| compound | space group | theory | bulk modulus [GPa] | observed |
|---|---|---|---|---|
| Sr2Fe2P2N | C2/m | r²SCAN | 69 | - |
| PtRuBaO6 | No. 162 | SevenNet-l3i5 (machine-learned potential) | 81 | - |
| Sn3ZnCaO8 | No. 186 | r²SCAN | 71 | - |
| NbSrPS2 | No. 123 | SevenNet-l3i5 (machine-learned potential) | 84 | - |
| Mg4ScCa | No. 216 | r²SCAN | 39 | - |
| La2CoGa4Sn2 | I4/mmm | r²SCAN | 70 | - |
| Ga3B2P5 | No. 44 | PBEsol | 109 | - |
| Al5IrRhLa | No. 44 | r²SCAN | 99 | - |
| NdPdBi2 | P4/nmm | r²SCAN+rVV10 | 69 | - |
| Cr4Te3Se5 | No. 146 | SevenNet-0 (machine-learned potential) | 66 | - |
| Ag2MgSr | No. 194 | r²SCAN | 35 | - |
| Ga5CoLu | No. 123 | r²SCAN | 101 | - |
| La4P3S | No. 65 | r²SCAN+rVV10 | 81 | - |
| Ni2Fe4Y3Ge6 | No. 139 | PBEsol | 134 | - |
| RuWTa2 | No. 225 | r²SCAN | 268 | - |
| RhScTe | No. 216 | r²SCAN | 121 | - |
| K2TeClF5 | No. 14 | r²SCAN | 19 | - |
| hexagonal perovskite Fe2Ba3TeO9 | - | r²SCAN+U | 128 | - |
| V4Ga3 | I4/mmm | r²SCAN | 113 | - |
| MoTe2 | No. 12 | r²SCAN+rVV10 | 38 | MoTe2 (P63/mmc): bulk modulus 39.4 GPa (by x-ray diffraction under pressure, on a powder) |
| In2Ag4Ba | No. 140 | r²SCAN | 63 | - |
| TiFrCl3 | No. 12 | r²SCAN+U+rVV10 | 20 | - |
| ScO | No. 176 | r²SCAN | 113 | - |
| Er3LaS6 | No. 11 | r²SCAN | 78 | - |
| Au3BaGe | No. 129 | r²SCAN | 73 | - |
| Bi2AlTe2BrCl4 | C2/c | r²SCAN+rVV10 | 22 | - |
| RbAs | No. 19 | r²SCAN+rVV10 | 18 | - |
| SrLaAgIn | F-43m | r²SCAN | 42 | - |
| HgP2 | No. 164 | r²SCAN+D4 | 32 | - |
| Sr4O4Se3 | No. 6 | r²SCAN | 51 | - |
| InPd6O8 | No. 225 | r²SCAN | 162 | - |
| Ba3Te2Cl | I4/mmm | r²SCAN+rVV10 | 31 | - |